Calculated properties

1. HfZrNi2Cu2Al2 (P-4m2): r2SCAN volume per atom 14.3 Å³/atom
2. C17H40N8O10 (C2): r2SCAN+rVV10 volume per atom 8.1 Å³/atom
3. HfZr3Mo2Si4 (Immm): PET-OMat-S (machine-learned potential) volume per atom 17.1 Å³/atom
4. BaAlSb2O8 (P-3m1): MACE-MPA-0 (machine-learned potential) volume per atom 17.4 Å³/atom
5. orthorhombic platinum monosilicide (Pnma), ε_[001] = -1%, uniaxial: mBEEF volume per atom 14.5 Å³/atom; vs experimental value: unstrained PtSi (Pnma): volume = 14.95 Å³/atom (diffraction)
6. Tl2SrUSe4 (P2/m): r2SCAN+rVV10 volume per atom 30.6 Å³/atom
7. In2SiTe (I-42d): r2SCANh volume per atom 31.7 Å³/atom
8. IrCu3 (P4/nmm): r2SCAN volume per atom 12.3 Å³/atom
9. Sc2FeZn4Ge2 (I4/mmm): MACE-MPA-0 (machine-learned potential) volume per atom 17.4 Å³/atom
10. AgAu2F8 (P2_1/c): r2SCAN volume per atom 14.4 Å³/atom; vs experimental value: volume = 14.38 Å³/atom (diffraction)
11. chromite (FeCr2O4): PBE volume per atom 10.5 Å³/atom; vs experimental value: volume = 10.50 Å³/atom (diffraction)
12. In2WO4 (P-3m1): r2SCAN+U volume per atom 19.3 Å³/atom